formula	space group	case	measured	functional	result
Nb<sub>3</sub>MnP<sub>4</sub>	P-3m1	-	-	DFT-r2SCAN	volume per atom 15.7 Å3/atom
ReIr	Pmma	-	-	DFT-PBE	volume per atom 14.6 Å3/atom
GeF<sub>2</sub>	Pnma	-	GeF2 (orthorhombic, P212121): density = 3.64 g/cm³ (298 K)	r2SCAN+D4	volumetric mass density 3.88 g cm⁻³; E<sub>hull</sub> (compound itself excluded from the hull) 16 meV per atom
Cu3Au-type Pt<sub>3</sub>Sn	-	at 4 GPa	-	DFT-r2SCAN	average DOS within approximately ±0.2 eV of the Fermi level 0.272 states/eV per atom; mean carrier speed at the Fermi energy 3.301 10⁵ m/s
ferroelectric orthorhombic ZrO<sub>2</sub>	-	-	ZrO2 (P21/c): band gap = 5.5 eV	DFT-PBEsol	calculated E<sub>g</sub> 3.84 eV
AuLi	P6<sub>3</sub>/mmc	-	-	RPBE	wavenumber of the lowest-lying optical phonon at the Brillouin zone centre (negative if imaginary) 76.85 cm^-1
GeSi<sub>2</sub>	Imma	at 1.5 GPa	-	DFT (LDA)	calculated lowest direct band-gap energy E<sub>dir</sub> 0.806 eV
H-phase Ti<sub>2</sub>AlC	-	-	-	DFT-r2SCAN	formation energy per atom -0.83 eV per atom